formula	symmetry	system	functional	remark	result	experimental value
rhombohedral BeZr6Cl12	R-3, #148	-	r2SCAN+rVV10	-	atomic volume 23 Å3/atom	-
Li3AgCl4	Pm-3m	-	PBEsol	-	bulk modulus 41 GPa	-
tetragonal Re2Ni3Ir4	P4/mmm, #123	-	r2SCAN	-	atomic volume 13 Å3/atom	-
monoclinic ZrSe3	P2_1/m, #11	two-dimensional crystal, 1 ML	r2SCAN+D3(BJ)	-	cleaving energy 0.4 J/m^2	-
monoclinic NaGeSbO5	C2/c, #15	-	PBE	-	atomic volume 13 Å3/atom	volume = 12.40 Å³/atom (diffraction)
orthorhombic Hg2CmF7	Aem2, #39	-	r2SCAN	-	atomic volume 14 Å3/atom	-
trigonal AcPaPt2P2	P-3m1, #164	-	r2SCAN	-	E_f -1.4 eV/atom	-
triclinic Al2(HPO4)(H2PO4)(PO4)	P1, #1	-	r2SCAN	-	E_f -2.3 eV/atom	-
tetragonal Cs2AgCuBr5	P4/mmm, #123	-	r2SCAN+rVV10	-	maximum magnetic moment on an individual atom 0.35 μ_B; net magnetization 0.00 T; absolute DOS spin polarization at E_F 0.0 %; magnetic energy difference ΔE = E_other − E_FM (lowest-energy other order) -12 meV per magnetic atom	-
orthorhombic Ca2NiH5	Pmn2_1, #31	-	r2SCAN	-	maximum magnetic moment on an individual atom 0.59 μ_B; net magnetization 0.00 T; magnetic energy difference ΔE = E_other − E_FM (lowest-energy other order) -38 meV per magnetic atom	-
2H-SnS2	-	-	r2SCAN, of the electrons alone, at long wavelengths	-	refractive index anisotropy (Δn) 0.462; index of refraction (n) 2.593	size of the birefringence = 0.69 (CdI2 type, single crystal, at 690 nm), refractive index = 2.16 (at 589 nm, least principal value)
trigonal ScTiVMoC4	P3m1, #156	-	r2SCAN	-	shear modulus 146 GPa; elastic modulus 370 GPa	-
wurtzite BeTe	-	-	SCAN	-	calculated smallest valence-to-conduction band gap at the same k-point 3.117 eV	BeTe (F-43m): smallest direct gap = 4.1 eV (298 K)
tetragonal TiAgAl2	P4/mmm, #123	-	PET-MAD-S 1.6 (machine-learned potential)	without LO-TO splitting	highest optical phonon frequency at Γ 280 cm⁻¹	-
hexagonal Hf3Co2IrSn3	P-62m, #189	-	r2SCAN	-	net magnetic moment μ 0.0 μB per atom	-
Fe6O(PO4)4(OH)2·H2O	C2	-	r2SCAN+U	-	maximum magnetic moment on an individual atom 4.01 μ_B; net magnetization 0.00 T; magnetic energy difference ΔE = E_other − E_FM (lowest-energy other order) -46 meV per magnetic atom	-
NpPt15Al4	P4/mmm	-	r2SCAN	-	density 17.70 g cm⁻³; formation energy with respect to competing phases 33 meV per atom; E_coh 5.93 eV/atom	-
SbAsO3	Pna21	-	a switching path (energies and Berry phases in r2SCAN+rVV10)	-	intrinsic ferroelectric switching field E_sw 11.9 MV/cm; ideal switching field normalised to the depolarisation field P/ε0 1.61 %	-
monoclinic Pd3Ni5Si8	Pm, #6	ε_biax = +1.5% in the (010) plane	PBE	-	atomic volume 13 Å3/atom	-
tetragonal TaCoNiAl	P4mm, #99	-	PBE	doubtful: it includes the strain energy of another functional's geometry	E_f -0.4 eV/atom	-
orthorhombic InAg3O2	Pmma, #51	-	PBE	-	softest optical mode frequency at q = 0 (negative if unstable) -33.67 cm⁻¹	-
tetragonal CaBeF4	I4_1/a, #88	-	HSE06	-	calculated energy band gap 10.5 eV	-
monoclinic Li4Pd5O12	C2/c, #15	-	r2SCAN	-	atomic volume 11 Å3/atom	-
Ga2PSb	P-4m2	-	PET-OMAD-S (machine-learned potential)	without LO-TO splitting	highest optical phonon frequency at Γ 320 cm⁻¹	-